According to r²SCAN, tetragonal Cu<sub>2</sub>CoI<sub>4</sub> (I-42m) has a V/N of 31 Å^3/atom.

At the MACE-MPA-0+D3(BJ) (machine-learned potential) level, cubic BeCd<sub>3</sub>S<sub>4</sub> (P-43m) ((001) plane strained biaxially by +1%) shows a V/N of 22 Å^3/atom.

At the PBEsol level, B-Nb<sub>2</sub>O<sub>5</sub> shows a V/N of 12 Å^3/atom. When Nb2O5 (C2/c) is measured, the volume is 11.91 Å³/atom (diffraction).

According to MACE-MPA-0 (machine-learned potential), trigonal CoPd<sub>2</sub>Cu<sub>3</sub>Sn<sub>6</sub> (P3m1) has a V/N of 19 Å^3/atom.